r2SCAN run on Cd4Zn2Se3STe2 (C2) finished: lowest zone-center optical phonon frequency (negative if imaginary) = 38.77 1/cm
PBEsol run on LaSnSbO6 (P-31m) finished: directional harmonic mean hole mass ⟨1/mh*⟩⁻¹ = 2.356 m_e, energy relative to the P312 ordering = 35.92 meV/atom
r2SCAN run on alpha-quartz SiO2 (P3_221), S incorporated on the O sublattice finished: (0/+1) level relative to the valence band maximum = 0.78 eV
r2SCAN run on kesterite-type Cu2ZnGeS4 finished: maximum phonon wavenumber = 389 1/cm, highest long-wavelength LO phonon frequency ωLO = 387 1/cm, mean phonon frequency = 213 1/cm, equivalent Debye temperature for the first phonon frequency moment = 408 K, maximum phonon gap width Δω_max = 58 1/cm, E_ZPE = 39.5 meV/atom; vs measured: Cu2ZnGeS4 (I-42m): Debye temperature 340 K (polycrystal, from elastic constants, from ultrasonic pulse-echo speeds of sound)
r2SCAN+rVV10 run on Pm-3m MgPd(100) on P4/mbm Hf3Si2(100) finished: ideal work of separation = 4.26 J/m², minimum atom–atom distance between film and substrate = 2.41 angstrom, ΔΦ (MgPd relative to Hf3Si2) = 1.10 eV
r2SCAN run on AlCrS3 (Pnma) finished: mean-field transition temperature TMF = 168 K, Curie-Weiss temperature θCW = 161 K, magnon bandwidth W = 50 meV, smallest spin wave velocity = 0.41 km s⁻¹
TM run on Hg3Zn3S4Se2 (Pmm2), Cu incorporated on the Zn sublattice (site 3 of 3), site fraction 1/6 (remark: doubtful: it includes the strain energy of another functional's geometry) finished: ΔE_sub = 1.6 eV
r2SCAN run on Cs2KIF8 (I-4m2) finished: effective mass of electrons = 6.30 m_e
r2SCAN run on Y2Ru3Ga (P63/mmc) finished: Drude plasma energy ħΩ_p = 3.39 eV, √⟨v_F²⟩ = 3.78 ×10⁵ m/s, ρλ = 16.8 ×10⁻¹⁶ Ω m², ωp,min = 3.01 eV, maximum Drude plasma frequency = 3.56 eV, ρ × λ (best axis) = 14.9 ×10⁻¹⁶ Ω m²
PBEsol run on LaRh2Si2N (I4/mmm), under biaxial strain of +4.5% in the (100) plane (remark: without LO-TO splitting) finished: highest optical phonon frequency at Γ = 812 1/cm
r2SCAN run on TiMn intermetallic (Pm-3m) finished: volume per atom = 14 Å3/atom
r2SCAN with spin–orbit coupling run on C4H6ClLiN2 (Pca2_1), conduction electrons (remark: The electrons are so heavy that they may hop rather than move in bands, which the calculation assumes) finished: maximum PF/τ at 300 K = 3.7 ×10¹⁰ W/(m K² s), maximum PF/τ at 600 K = 5.6 ×10¹⁰ W/(m K² s), maximum PF/τ at 900 K = 6.7 ×10¹⁰ W/(m K² s)
r2SCAN run on cubic Ca2Sn (Fm-3m) finished: first-order pressure coefficient of the electronic gap = -13.4 meV/GPa, theoretical band gap volume deformation potential = 0.45 eV, theoretical aV (lowest direct gap) = 1.04 eV, bulk modulus B = 33.2 GPa
r2SCAN+rVV10 shifted to the HSE06 gap run on C12H10Br2CdN4S4 (P2_12_12) finished: threshold energy for direct absorption of 1 per micrometer = 3.59 eV, theoretical offset of the absorption onset above the band gap = 0.23 eV, threshold energy for direct absorption of 10 per micrometer = 4.18 eV, direct contribution to the absorption coefficient at 589 nm = 0.00 per μm, theoretical maximum power conversion efficiency of a 0.5 μm thick solar cell from direct absorption = 0.9 %
r2SCAN+U run on LiMn(PO4)F (P-1) finished: energy above the ground-state hull = 6 meV/atom, density = 3.39 g cm⁻³
PBEsol run on Ba4H4At3Br (I4mm) finished: lowest zone-center optical phonon frequency (negative if imaginary) = 47.07 1/cm, one-third of the trace of the high-frequency dielectric tensor = 5.024, mean long-wavelength refractive index = 2.241, signed birefringence (nε − nω) = 0.012
r2SCAN with spin–orbit coupling run on MoP2O8 (P2_12_12), hole-type charge carriers (remark: The holes are so heavy that they may hop rather than move in bands, which the calculation assumes) finished: Seebeck coefficient at 600 K and a carrier concentration of 1e+18 cm⁻³ = 815 μV K⁻¹, Seebeck coefficient at 600 K and a carrier concentration of 1e+19 cm⁻³ = 617 μV K⁻¹, Seebeck coefficient at 600 K and a carrier concentration of 1e+20 cm⁻³ = 418 μV K⁻¹, Seebeck coefficient at 600 K and a carrier concentration of 1e+21 cm⁻³ = 215 μV K⁻¹
r2SCAN with HSE06 band edges run on LuY3O6 (C2), interstitial O, in the growth that favours it most finished: E_form (EF at midgap) = 0.33 eV
r2SCAN run on Sr2CaZn2 intermetallic (P4/mbm) finished: formation enthalpy = -0.1 eV/atom
r2SCAN run on magnesium chromium boride MgCrB14 (Imma) finished: Drude plasma energy ħΩ_p = 1.94 eV, √⟨v_F²⟩ = 3.19 ×10⁵ m/s, ρλ = 45.4 ×10⁻¹⁶ Ω m², ωp,min = 1.78 eV, maximum Drude plasma frequency = 2.08 eV, ρ × λ (best axis) = 41.0 ×10⁻¹⁶ Ω m²
r2SCAN run on Ti2TaNbC4 (P2/m) finished: unscreened Drude plasma energy = 6.04 eV, smallest principal value of unscreened ħω_p = 5.97 eV, ħω of the lowest plasmon = 23.20 eV, solar absorptivity of the opaque material = 48 %, visible transmittance T_vis at a film thickness of 10 nm = 44 %, width of the hyperbolic region = 0.00 eV
r2SCAN+rVV10 run on KNa2VO4 (I-42m) finished: volume per atom = 15 Å3/atom
r2SCAN run on TiNb2Pt (P42/mmc) finished: average DOS within approximately ±0.2 eV of the Fermi level = 0.663 states/eV per atom
r2SCAN run on Mg17CdAl11 intermetallic (Cm), (110) facet (remark: on the Mg2CdAl side of (110), next to Mg) finished: NH3 dissociation barrier relative to the adsorbed molecule at the r2SCAN level = 1.36 eV, activation barrier Ea for dissociative adsorption of NH3(g) calculated with the r2SCAN functional = 0.45 eV, E_ads(dissociated NH3, adjacent fragments, r2SCAN) = -1.40 eV, r2SCAN saddle-point energy for NH3 dissociation = 0.45 eV
r2SCAN with spin–orbit coupling run on titanium palladium germanide TiPdGe (Pnma) (remark: The undoped crystal's own electrons and holes change the coefficient by 10 μV/K or more up to 10²⁰ per cm³ at 300 K, up to 10²¹ at 600 K and up to 10²¹ at 900 K, and the second set's often at heavier doping and lower temperature too. Those values hang on the overlap, and on giving electrons and holes the same relaxation time. HSE06 gives these bands no gap) finished: intrinsic conductivity per unit relaxation time (σ/τ) at T = 300 K = 13 ×10¹⁸ per Ω m s, intrinsic conductivity per unit relaxation time (σ/τ) at T = 600 K = 21 ×10¹⁸ per Ω m s, intrinsic conductivity per unit relaxation time (σ/τ) at T = 900 K = 29 ×10¹⁸ per Ω m s
PBEsol run on Pb5S3Se2 (C2/m), (110) surface, 8.0 Å film finished: surface ionization potential = 4.7 eV
r2SCAN run on KZnIn6 intermetallic (P4/mmm) finished: formation enthalpy = -0.2 eV/atom
r2SCAN+rVV10 run on C4H10N4Si (P2_1) finished: elastic tensor component C46 = 0.0 GPa
r2SCAN+U run on K2UBr5 (Pnma) finished: shear modulus = 10.1 GPa, E-modulus = 25.6 GPa, negative ratio of transverse to axial strain = 0.26, density = 4.51 g cm⁻³, bulk modulus B = 17.3 GPa, universal anisotropy index A^U = 0.25
r2SCAN+U run on Cs2CuPu3O12 (P-1) finished: modulus of the Cu atomic spin moment with SO coupling = 0.59 μB, total spin moment M_spin with spin–orbit coupling (SOC) = 4.79 μB per formula unit
SevenNet-0 (machine-learned potential) run on Ba2LiO2Br (R-3m) (remark: without LO-TO splitting) finished: highest optical phonon frequency at Γ = 705 1/cm
r2SCAN+D3(BJ) run on C18H10Cl2N2O4 (P2_1/c), external pressure of 2 GPa (remark: doubtful: two programs disagree under rVV10) finished: lattice parameter c = 17.32 angstrom